Calculated properties

Calculations on D03-type GaV3 with DFT (PBE) yield a volume of 13.9 Å³ per atom.
With MACE-MPA-0 (machine-learned potential), we obtain for TaN in P63mc (remark: doubtful: it relaxed to a cell whose proportions differ from the given one's by over 8%) a volume of 12.7 Å³ per atom. In the lab, TaN (P6/mmm) shows a volume of 11.28 Å³/atom (diffraction).
With r2SCAN+rVV10, we obtain for YCCl in C2/m a volume of 19.7 Å³ per atom.
Calculations on Ba2ZnWO6 in R-3m with DFT (r2SCAN) yield a volume of 13.9 Å³ per atom. When Ba2ZnWO6 (Fm-3m) is measured, the volume is 13.37 Å³/atom (diffraction).
Calculations on CdCN2 in R-3m (at 20 GPa) with DFT (PBEsol) yield a volume of 11.2 Å³ per atom. In the lab, CdCN2 (R-3m) at ambient pressure shows a volume of 13.10 Å³/atom (diffraction).
With MACE-MPA-0 (machine-learned potential), we obtain for LiSnP in P4/nmm a volume of 22.6 Å³ per atom.
With r2SCAN+rVV10, we obtain for Tl3SCl in Pnma a volume of 29.3 Å³ per atom.
With r2SCAN+rVV10, we obtain for Cs2MgSnCl6 in Fm-3m a volume of 29.4 Å³ per atom.
With DFT (r2SCAN), we obtain for Al2YLi in Fm-3m a volume of 20.2 Å³ per atom.
With DFT (PBEsol), we obtain for YPt2 in Fd-3m a volume of 18.3 Å³ per atom. As measured, YPt2 (Fd-3m) has a volume of 18.34 Å³/atom (diffraction).
Calculations on Pb2Ti2C in P63/mmc with DFT (PBE) yield a volume of 19.6 Å³ per atom.
With HSEsol, we obtain for Cs2PdBr5 in I4/mmm a volume of 36.8 Å³ per atom.